In₂Te₅(I), for T = 300 K by r²SCAN+rVV10 → median group velocity of heat-carrying phonons along the direction of highest thermal conductivity 1.0 km s⁻¹, median τ_ph (heat carriers, highest-κ direction) 13 ps
ScCrNbO₆ (space group P3̄1c, No. 163) by r²SCAN+U → VB effective density of states at 300 K 8.2e+20 cm⁻³, valence-band separation E_v1 − E_v2 within the VBM spin channel 0.00 eV, energy distance to the opposite-spin VBM 0.71 eV
ScNb₂Al (space group P4/mmm, No. 123) by r2SCAN → reflectivity (450 nm) 57 %, reflectivity (550 nm) 55 %, reflectivity (633 nm) 59 %, reflectivity (650 nm) 59 %
Sc3P2Bi (space group P63/mmc) by MACE-MPA-0 (machine-learned potential) → formation energy per atom -1.25 eV atom⁻¹
YPd2Al3 (space group P6/mmm) by PET-OMAD-S (machine-learned potential) → c44 65.80 GPa, ν_VRH 0.258, longitudinal sound velocity v_l (polycrystalline) 5.653 km s⁻¹, transverse wave speed c_T in a polycrystalline solid 3.229 km s⁻¹, Debye characteristic temperature from elastic data 413.9 K
Na₃In₃GeO₈ (space group R3̄m, No. 166) by r2SCAN → formation energy per atom -1.87 eV atom⁻¹
Fe₄CoGa (space group P4/mmm, No. 123) by r2SCAN → formation energy per atom -0.08 eV atom⁻¹
RbMnO₄ (space group Pnma, No. 62) by r2SCAN → average volume per atom 17.1 Å^3/atom; vs lab value: volume 17.42 Å³/atom (diffraction)
CaPdAsO₆ (space group P312, No. 149) by r2SCAN → saturation magnetisation μ_0M_s 0.11 T, Fermi-level spin polarization -100 %
chalcopyrite ZnSiP2 (space group I-42d) by PET-OMAD-S (machine-learned potential) → average volume per atom 18.7 Å^3/atom
HfAuGa (space group F4̄3m, No. 216), for T = 600 K by r2SCAN → frequency below which phonons contribute 50% of κ_L 46 1/cm, frequency below which phonons contribute 90% of κ_L 101 1/cm
Na₄Pu₃VS₈ (space group R3̄m, No. 166) by r2SCAN → DOS(E_F) (with SOC) 0.74 per eV per atom
Cd[B(OH)₄]₂·2H₂O (space group P2/c, No. 13) by r²SCAN+rVV10 → electron mass 5° off the c-axis 0.51 m₀, electron m* (∥ b) 0.53 m₀, electron effective mass at 5° from the normal to the bc plane 0.59 m₀
Ag2CO3 (space group P21/m) by optB86b-vdW → theoretical E_g 0.50 eV; vs lab value: band gap 2.5 eV (monoclinic)
Na₃MnH₆ (space group R3̄, No. 148) by r²SCAN+rVV10 → largest on-site spin moment 1.676 Bohr magnetons
Bi₃AsS₃(010) (space group P2₁/m, No. 11), 4.1 Å slab by r2SCAN → VBM depth below vacuum 5.39 eV